Computed values

## CsVTeO₆ [#46]
HSE06 results
mean atomic volume: 14.2 Å3/atom

## ordered Ba₀.₅Sr₀.₅ZrO₃ [#225], P = 4 GPa
PET-OMAD-S (machine-learned potential) results
mean atomic volume: 14.0 Å3/atom

## LaGaN₂ [#122]
r2SCAN results
mean atomic volume: 14.5 Å3/atom

## rock-salt CsF
r2SCAN results
mean atomic volume: 27.2 Å3/atom
observed: volume 27.11 Å³/atom (diffraction)

## tetragonal Rb₂KInF₆
r2SCAN results
mean atomic volume: 18.7 Å3/atom
observed: volume 18.76 Å³/atom (270 K, diffraction)

## hexagonal close-packed Ti, (0001) plane strained biaxially by -2.4%
MEAM (force field) results
mean atomic volume: 17.1 Å3/atom
observed: unstrained Ti (P63/mmc): volume 17.66 Å³/atom (diffraction)

## NiH [#216]
r2SCAN results
mean atomic volume: 6.8 Å3/atom

## BaAgBi [#187]
r2SCAN results
mean atomic volume: 33.9 Å3/atom
observed: BaAgBi (P63/mmc): volume 32.39 Å³/atom (diffraction)

## CNOF5 [Cm]
rev-vdW-DF2 results
mean atomic volume: 15.3 Å3/atom

## Rb₂Bi₂(SeO₃)₃F₂ [#8]
r2SCAN+rVV10 results
mean atomic volume: 16.4 Å3/atom
observed: volume 16.72 Å³/atom (293 K, diffraction)

## V₃OsSi₄ [#146]
r2SCAN results
mean atomic volume: 13.0 Å3/atom

## Nb₃Ni [#221]
MACE-MPA-0 (machine-learned potential) results
mean atomic volume: 16.4 Å3/atom

## Hf₂MnRh [#225]
PBE results
mean atomic volume: 16.6 Å3/atom

## EuBeSi [I41md]
r2SCAN results
mean atomic volume: 19.3 Å3/atom

## LiIr₂Al [#225]
r2SCAN results
mean atomic volume: 12.7 Å3/atom

## Ta₅Re₃Ni₄ [#123]
r2SCAN results
mean atomic volume: 14.6 Å3/atom

## CaRu₂P₂ [#139]
MACE-MPA-0 (machine-learned potential) results
mean atomic volume: 16.4 Å3/atom

## antifluorite Be₂C, P = 20 GPa
PBEsol results
mean atomic volume: 6.1 Å3/atom
observed: Be2C (Fm-3m) at ambient pressure: volume 6.77 Å³/atom (diffraction)

## half-Heusler ScNiSb, (111) plane strained biaxially by -0.5%
PET-OMat-S (machine-learned potential) results
mean atomic volume: 18.8 Å3/atom

## SrCd₂Br₆ [#148]
vdW-DF3-opt2 results
mean atomic volume: 30.9 Å3/atom

## C [Fd-3m], at 3 GPa
PBEsol results
mean atomic volume: 5.6 Å3/atom
observed: C (Fd-3m) at ambient pressure: volume 5.67 Å³/atom (293 K, diffraction)

## LiSnN [#166]
r2SCAN+rVV10 results
mean atomic volume: 14.9 Å3/atom

## Tl2Sn3Se3Cl2 [Imm2]
rev-vdW-DF2 results
mean atomic volume: 29.0 Å3/atom

## CrVS₃ [#161]
r2SCAN+rVV10 results
mean atomic volume: 17.1 Å3/atom